First-principles data

## intermetallic Sc5Ag4Au (P4/mmm)
r²SCAN results
interband part of Im ε(ω) at a photon energy of 3 eV: 7.7
interband part of Im ε(ω) at a photon energy of 5 eV: 6.3

## cubic perovskite strontium metasilicate, V_Si center
r2SCAN with HSE06 band edges results
(−3/−4) transition level above the valence band: 1.99 eV
(−3/−4) transition level below the conduction band: 2.72 eV

## Ti2Ni2InSb (I-42d)
HSE06 + spin-orbit coupling results
intrinsic a-axis conductivity per unit relaxation time (σ_a/τ) at T = 300 K: 5.6e-05 ×10¹⁸ per Ω m s
intrinsic a-axis conductivity per unit relaxation time (σ_a/τ) at T = 600 K: 0.053 ×10¹⁸ per Ω m s
intrinsic a-axis conductivity per unit relaxation time (σ_a/τ) at T = 900 K: 0.64 ×10¹⁸ per Ω m s
undoped electrical conductivity over relaxation time along the c axis at 300 K: 5e-05 ×10¹⁸ per Ω m s
undoped electrical conductivity over relaxation time along the c axis at 600 K: 0.051 ×10¹⁸ per Ω m s
undoped electrical conductivity over relaxation time along the c axis at 900 K: 0.61 ×10¹⁸ per Ω m s

## HoBe13 (Fm-3c)
r²SCAN results
minimum Be–Be interatomic distance: 2.14 Å
minimum holmium–beryllium bond distance d_min: 2.99 Å

## Ba2TbNbO6 (barium terbium niobium oxide) (I4/m), holes in the valence band
r2SCAN + spin-orbit coupling results
Seebeck coefficient (1e+18 cm⁻³ doping, 900 K): 880 μV K⁻¹
Seebeck coefficient (1e+19 cm⁻³ doping, 900 K): 682 μV K⁻¹
Seebeck coefficient (1e+20 cm⁻³ doping, 900 K): 484 μV K⁻¹
Seebeck coefficient (1e+21 cm⁻³ doping, 900 K): 286 μV K⁻¹

## RbPbPaO5 (rubidium lead protactinium oxide) (C2/c)
r²SCAN results
distance to the convex hull: 101 meV/atom
cohesive energy: 5.38 eV atom⁻¹
volumetric mass density: 6.57 g/cm³
DFT+SOC formation energy: -2.348 eV atom⁻¹

## rubidium tetrachlorocadmate (I4/mmm), Cd_Rb center
r2SCAN+rVV10 with HSE06 band edges results
(+1/−1) transition level above the valence band: 3.45 eV
(+1/−1) transition level below the conduction band: 1.13 eV

## CaIr2O6 (P-31m), neutral Ca vacancy, Ca-rich
r²SCAN results
unrelaxed defect formation energy: 9.22 eV
change in net magnetic moment: 2 μB

## WFeB3 (Cmcm)
r²SCAN results
DOS at E_F: 0.34 per eV per atom

## Ca3BiN (110) with an Al (111) overlayer, coincidence cell 2
r2SCAN+rVV10 results
shortest nearest-neighbor distance across the interface: 2.93 Å
potential step due to the interface dipole: 1.85 eV

## RaSr3Br8 (radium strontium bromide) (I4/mmm)
r2SCAN+rVV10 results
density of states effective mass for electrons: 0.36 m_0
conduction band effective density of states N_c at 300 K: 5.3e+18 per cm³
CB1–CB2 separation: 0.33 eV
valence-band hole effective mass: 1.0 m_0
m_dh*: 2.8 m_0
effective density of states in the valence band at 300 K: 1.2e+20 per cm³

## Rb2K3PuO6 (rubidium potassium plutonium oxide) (C2/m)
r2SCAN+U results
minimum plutonium–oxygen bond distance d_min: 2.00 Å
minimum potassium–oxygen bond distance d_min: 2.65 Å
minimum rubidium–oxygen bond distance d_min: 2.82 Å

## C10H15N3O4 (Pc)
r2SCAN+rVV10 results
rigidity modulus: 5.1 GPa
Young modulus: 13.8 GPa
Poisson ratio: 0.35
volumetric mass density: 1.44 g/cm³
bulk modulus B: 13.6 GPa
universal anisotropic index: 2.1

## PdNiSb4 (palladium nickel antimonide) (P4/mmm)
GGA-PBEsol results
average volume per atom: 22.2 Å3/atom

## Bi3RhNb11WO36 (P1)
r²SCAN results
formation energy: -2.52 eV atom⁻¹

## tetragonal Ca3Mn2O7
PBEsol+SOC results
remark: not the ground state
theoretical bandgap: 0.00 eV
experiment: Ca3Mn2O7 (Cmc21): band gap 1.29 eV (polycrystal, 295 K, diffuse reflectance)